Simulation summary

According to r2SCAN+rVV10, Ra3 Se2 Te1 [P3̄m1, no. 164] has a calculated band gap of 2.22 eV.
At the HSE level, the (10-10) surface of YCu3Ga2 [P63/mmc] (10.6 Å film) shows a calculated band gap of 0.00 eV.
At the r2SCAN+rVV10 level, Al1 Na3 Sb4 Sr3 [P6₃mc, no. 186] shows a calculated band gap of 0.90 eV.
According to vdW-DF-cx, tetragonal iron(II) telluride [P4/nmm, no. 129] has a calculated band gap of 0.00 eV.
According to HSE, Pb2Sn2SSe3 [Pmm2] has a calculated band gap of 0.28 eV.
At the MS0 level, Zr2Pt2Se7Te [P3m1] shows a calculated band gap of 0.00 eV.
At the r²SCAN level, Mn2 S8 Ti3 [C2/m, no. 12] shows a calculated band gap of 0.12 eV.
According to r2SCAN+D3(BJ)-ATM+SOC, Au1 In1 Pd1 Ti1 [F4̄3m, no. 216] (same cell size and shape as TiPdCuIn) has a calculated band gap of 0.00 eV.
According to HSE, germania [C2/m, no. 12] has a calculated band gap of 3.79 eV. Experiment gives GeO2 (rutile, P42/mnm) a band gap of 4.68 eV (10 K, optical absorption).
At the r2SCAN+D3(BJ) level, C₄H₁₀N₄O₂ [P1̄, no. 2] (at 4 GPa) (remark: doubtful: the cell isn't fully relaxed) shows a calculated band gap of 5.36 eV.
According to HSE, Ba1 Ca2 Ge3 O9 [P1̄, no. 2] has a calculated band gap of 5.13 eV.
According to TASK, Mg2 S4 Se1 Zn3 [I4̄m2, no. 119] has a calculated band gap of 4.19 eV.
At the r²SCAN level, Cs2U2W2O13 [P-1] shows a calculated band gap of 2.48 eV.
At the HSE level, Ag32 F39 I1 Li8 [P4, no. 75] shows a calculated band gap of 1.64 eV.
According to r²SCAN, Al3P2Sb [I-4m2] (+2% uniaxial strain along [001], other dimensions held) has a calculated band gap of 1.20 eV.
At the HSE level, Sr3Cr2ZrO9 [C2] shows a calculated band gap of 2.44 eV.
According to HSE, CdGeSb2Te4I2 [P-3m1] has a calculated band gap of 1.02 eV.
According to HSE, Ag2 Cd1 Ge1 Te4 [I4̄, no. 82] has a calculated band gap of 0.79 eV.
At the G0W0 from PBE level, Bi2 Ca1 Mg2 [P3̄m1, no. 164] (lattice parameters and atomic positions from r2SCAN+rVV10) shows a calculated band gap of 1.17 eV.
According to r²SCAN, PrP₃O₉·3H₂O [P6̄, no. 174] (remark: 4f levels left out) has a calculated band gap of 6.14 eV.
According to HSE, Al1 Hg1 Se1 [P6̄m2, no. 187] has a calculated band gap of 0.08 eV.
According to HSE, Ca1 Cu1 O2 [P2₁/m, no. 11] has a calculated band gap of 3.02 eV. In experiments on Ca1 Cu1 O2 (P4/mmm), the band gap is 1.5 eV.
According to r2SCAN+rVV10, K27 Li4 Na1 Si32 [R3, no. 146] has a calculated band gap of 1.89 eV.
According to HSE, Hg1 Li2 Si1 Te4 [I4̄2m, no. 121] has a calculated band gap of 1.62 eV.